Computed values

DFT-HSE06 run on Nb6CrGa2 (space group P31m), Ge substituting for Ga, 1 in 6 finished: substitution energy = -0.82 eV
DFT-r2SCAN run on La2MgCu (space group #123) finished: bare intraband plasma frequency ħω_p = 3.97 eV, smallest eigenvalue of the unscreened plasma frequency tensor = 3.86 eV, lowest plasmon frequency = 10.84 eV, negative of the ratio of the real to the imaginary part of the permittivity at 633 nm = 0.37, solar absorptance at zero transmittance = 39 %, visible light transmission (VLT) through a 10 nm film = 28 %
DFT-r2SCAN run on Y2ReB6 (space group #55) finished: atomic volume = 10.8 Å^3/atom; vs measured: volume 10.81 Å³/atom (diffraction)
r²SCAN+rVV10 and r²SCAN run on Sn4SeS3 (space group #6) finished: largest longitudinal piezoelectric stress constant = 0.35 C m⁻², largest longitudinal piezoelectric charge coefficient = 9.5 pC/N, maximum shear piezoelectric coefficient d = 20.2 pC/N, magnitude of the hydrostatic piezoelectric strain constant = 3.4 pC/N, maximum longitudinal g coefficient = 43.4 mV m/N, largest squared electromechanical coupling coefficient for thickness vibration = 0.9 %
r²SCAN+rVV10 run on FeTaTe2 (space group Cm) finished: elastic constant C11 = 155 GPa, elastic constant C12 = 69.2 GPa, elastic constant C13 = 12.6 GPa, elastic constant C22 = 156 GPa, elastic constant C23 = 12.6 GPa, elastic constant C33 = 37.2 GPa
DFT-r2SCAN run on La3AuO6 (space group P2/m) finished: F_vib including zero-point energy at 50 K = 52 meV atom⁻¹, F_vib including zero-point energy at 100 K = 50 meV atom⁻¹, F_vib including zero-point energy at 200 K = 37 meV atom⁻¹, F_vib including zero-point energy at 298 K = 15 meV atom⁻¹, F_vib including zero-point energy at 600 K = -90 meV atom⁻¹, F_vib including zero-point energy at 1000 K = -286 meV atom⁻¹
r²SCAN+SOC run on Ca2Pd(PO4)2 (space group #12), hole transport (remark: The holes are so heavy that they may hop rather than move in bands, which the calculation assumes) finished: maximum S²σ/τ at 300 K = 14 ×10¹⁰ W/(m K² s), maximum S²σ/τ at 600 K = 16 ×10¹⁰ W/(m K² s), maximum S²σ/τ at 900 K = 15 ×10¹⁰ W/(m K² s)
HSE06+SOC run on AgInGeS4 (space group #82), hole transport finished: S (300 K, doping 1e+18 cm⁻³) = 702 μV/K, S (300 K, doping 1e+19 cm⁻³) = 505 μV/K, S (300 K, doping 1e+20 cm⁻³) = 315 μV/K, S (300 K, doping 1e+21 cm⁻³) = 156 μV/K
r²SCAN+rVV10 run on Ce4B4I5 (space group #12) finished: VB1–VB2 splitting in the spin channel of the VBM = 0.14 eV
r²SCAN+rVV10 run on Ta(110) on rhombohedral MoS2(0001) (remark: this method failed a lab check: work of separation) finished: separation work = 1.87 J/m^2
DFT-r2SCAN run on ZrAuAl (space group P-6m2) finished: bare intraband plasma frequency ħω_p = 4.26 eV, smallest eigenvalue of the unscreened plasma frequency tensor = 3.71 eV, lowest plasmon frequency = 13.75 eV, onset of interband transitions = 0.54 eV, solar absorptance at zero transmittance = 49 %, visible light transmission (VLT) through a 10 nm film = 24 %
r²SCAN+U+rVV10 run on CsHg2MnBr8 (space group P-1) finished: per-atom electron population of the occupied Br(4p) states = 5.5, barycentre of the filled part of the Br 4p band referenced to the valence band edge Ev = -1.77 eV
r²SCAN+rVV10 with HSE06 band edges run on K3PaSn2S6 (space group C2/m), Pa vacancy, in the growth that favours it most finished: ΔHf (EF = E_VBM + Eg/2) = 1.88 eV
DFT-r2SCAN run on LaMnGe3 (space group I4mm) finished: modulus of elasticity in shear = 36.7 GPa, E = 94.2 GPa, Poisson's ratio (μ) = 0.28, ρ = 6.78 g/cm^3, bulk modulus = 71.9 GPa, AU = 0.03
WC run on CdZn4Te5 (space group I-4), (100) surface, 9.7 Å film (remark: doubtful: it includes the strain energy of another functional's geometry) finished: specific surface energy = 0.66 J/m^2
r²SCAN+rVV10 run on Ba3SiS5 (space group #62), (011) facet, top layer S, then Ba, from the bulk band edges finished: VBM depth below vacuum = 4.29 eV